Q: What does revTPSS give for GaBP2 in P3m1, no. 156 (-3% biaxial strain in the (0001) plane)?
A: The volume per atom is 14.9 Å^3/atom.

Q: What does r2SCAN+rVV10 give for GeIrTe4 in C2/m?
A: The volume per atom is 25.8 Å^3/atom.

Task: estimate the HSE06 result for the lead chromium oxide Pb3CrO6 in P-1, no. 2.
Answer: volume per atom 17.6 Å^3/atom

Task: estimate the r2SCAN result for Sn2Ge7Si3 in P3m1, no. 156.
Answer: volume per atom 24.0 Å^3/atom

Task: estimate the r2SCANh result for the barium copper oxide Ba2Cu2O3 in C2/m, no. 12.
Answer: volume per atom 21.1 Å^3/atom

Task: estimate the rev-vdW-DF2 result for Sb6S4Se2Te3 in Cm, no. 8.
Answer: volume per atom 27.9 Å^3/atom

Task: estimate the r2SCAN result for the hafnium titanium nitride HfTi5N6 in C2/m, no. 12.
Answer: volume per atom 9.9 Å^3/atom

Task: estimate the HSE06 result for Co2PdAl4 in Imm2.
Answer: volume per atom 13.2 Å^3/atom

Task: estimate the PET-MAD-S 1.6 (machine-learned potential) result for the indium gallium oxide InGaO3 in P61, no. 169 (-3% uniaxial strain along [0001]).
Answer: volume per atom 15.6 Å^3/atom
Measurements on unstrained InGaO3 (P63/mmc) find a volume of 11.42 Å³/atom (diffraction).

Task: estimate the r2SCAN+rVV10 result for orthorhombic CrI2.
Answer: volume per atom 33.4 Å^3/atom
Experimentally, it has a volume of 33.43 Å³/atom (diffraction).

Q: What does r2SCAN give for Ti4NbNi4P4 in I4/m?
A: The volume per atom is 12.9 Å^3/atom.

Q: What does r2SCAN+rVV10 give for BSeF in C2/m, no. 12?
A: The volume per atom is 16.3 Å^3/atom.

Q: What does PBEsol give for the Mo-Ru-Al compound MoRu4Al3 in Cmmm, no. 65?
A: The volume per atom is 13.5 Å^3/atom.

Q: What does r2SCAN+rVV10+SOC give for the Ta-W-Ru compound TaW2Ru in C2/m, no. 12?
A: The volume per atom is 15.7 Å^3/atom.

Q: What does r2SCAN give for the aluminum tantalum oxide AlTaO4 in I41/a, no. 88?
A: The volume per atom is 9.6 Å^3/atom.
Experimentally, AlTaO4 (C2/m) has a volume of 11.73 Å³/atom (diffraction).

Task: estimate the r2SCAN result for the Ti-Pt-Al compound TiPt2Al4 in R-3m, no. 166.
Answer: volume per atom 15.8 Å^3/atom